Computed values

Formula & Space group & Theory & Remark & Result & experimental value \\
\hline
tetragonal In$_{14}$LaAs & No. 123 & r2SCAN+rVV10 & - & width of the hyperbolic range of photon energy 0.00 eV; chroma C* 1; lightness L* 95; redness a* 0.00; yellowness b* 1; least plasma energy over polarisations 1.20 eV & - \\
K2Mg(CO3)2 & R-3m & r2SCAN+D3 & - & bulk modulus 68 GPa & bulk modulus 57 GPa (single crystal, synchrotron single-crystal XRD in a diamond-anvil cell) \\
rhombohedral BeZn$_{3}$S$_{4}$ & No. 160 & B3LYP & - & static dielectric constant 9 & - \\
Hf2ZrS2Se4 & C2/m & rVV10 & - & hole mass (harmonic mean over directions) 0.511 m_e; shear modulus (Hill average) 23.32 GPa; Young's modulus (Hill average) 57.61 GPa; Poisson's ratio (Hill average) 0.235 & - \\
Sr2AuBi & Fm-3m & r2SCAN+rVV10 & - & highest phonon frequency 151 cm-1; highest longitudinal phonon frequency at gamma 123 cm-1; mean phonon frequency 76 cm-1; Debye temperature of the mean phonon frequency 145 K; widest phonon gap 0 cm-1; zero point energy 14.0 meV/atom & - \\
C19H18O2 & P21 & r2SCAN+rVV10 & - & volume 9 Å³/atom & - \\
PtPdSi2 & P21/m & PET-MAD-S 1.6 (machine-learned potential) & - & lowest optical phonon at the zone centre (negative if imaginary) 57.94 cm⁻¹ & - \\
Y2CuIn & Fm-3m & r2SCAN & - & reflectance (450 nm) 46 %; reflectance (550 nm) 45 %; reflectance (633 nm) 49 %; reflectance (650 nm) 50 % & - \\
ZrHfO$_{x}$ glass (Zr:Hf = 83:17) & - & r2SCAN+rVV10 & a learned potential made the glass & harmonic heat capacity (100 K) 0.159 J/(g K); harmonic heat capacity (150 K) 0.250 J/(g K); harmonic heat capacity (200 K) 0.322 J/(g K); harmonic heat capacity (250 K) 0.374 J/(g K); harmonic heat capacity (300 K) 0.412 J/(g K); harmonic heat capacity (400 K) 0.459 J/(g K) & - \\
La3GaTe6 & Cmc21 & r2SCAN+rVV10 & - & electrons per atom (filled shells, La 5d) 1.9; electrons per atom (filled shells, La 4f) 0.2; band centre from the valence band top (filled shells, La 4f) -1.09 eV; electrons per atom (filled shells, Ga 4s) 1.1; band centre from the valence band top (filled shells, Ga 4s) -6.84 eV; electrons per atom (filled shells, Ga 4p) 1.9 & - \\
Ta2Co2Al & P4/mbm & r2SCAN & - & sizes of spin moments (with spin-orbit coupling, Co) 0.86 μB & - \\
monoclinic Mn$_{5}$(HAsO$_{4}$)$_{2}$(AsO$_{4}$)$_{2}$·4H$_{2}$O & No. 15 & r2SCAN+U & - & energy above hull 0.0 meV/atom; density 3.66 g/cm³ & density 3.72 g/cm³ (villyaellenite, calculated from X-ray cell) \\